Experimentally, Zr2Co (I4/mcm) has a Sommerfeld coefficient of 27.99 mJ/(mol K²) (at a low temperature, by calorimetry). According to PBEsol+DMFT, Zr2Co (I4/mcm) has an electronic specific heat coefficient C_el/T of 9.144 mJ/(mol K²).
According to PBEsol+DMFT, LaYPd2 (Fm-3m) has an electronic specific heat coefficient C_el/T of 6.356 mJ/(mol K²).
At the PBEsol+DMFT level, Cr2RhCu (P4/mmm) shows an electronic specific heat coefficient C_el/T of 24.468 mJ/(mol K²).
According to PBEsol+DMFT, CoFe5 (Amm2) has an electronic specific heat coefficient C_el/T of 27.258 mJ/(mol K²).
At the PBEsol+DMFT level, Ir3PdCu2 (P4mm) shows an electronic specific heat coefficient C_el/T of 15.150 mJ/(mol K²).
At the PBEsol+DMFT level, HfZr2PdNi3Sb4 (Pm) (-1.6% biaxial strain in the (001) plane) shows an electronic specific heat coefficient C_el/T of 12.95 mJ/(mol K²).
According to PBEsol+DMFT, VS2 (P42/mnm) has an electronic specific heat coefficient C_el/T of 8.847 mJ/(mol K²).
According to PBEsol+DMFT, ZrNbSb (100) (Pnma) (14.7-Å-thick slab) has an electronic specific heat coefficient C_el/T of 4.968 mJ/(mol K²).
At the PBEsol+DMFT level, Mo2O3 (R-3c) shows an electronic specific heat coefficient C_el/T of 1.235 mJ/(mol K²).
At the PBEsol+DMFT level, MoCo3Ge4 (R3) shows an electronic specific heat coefficient C_el/T of 23.248 mJ/(mol K²).
According to PBEsol+DMFT, Mn5B2Ga (I4/mcm) has an electronic specific heat coefficient C_el/T of 93.52 mJ/(mol K²).
According to PBEsol+DMFT, L12 NbIr3 has an electronic specific heat coefficient C_el/T of 3.456 mJ/(mol K²).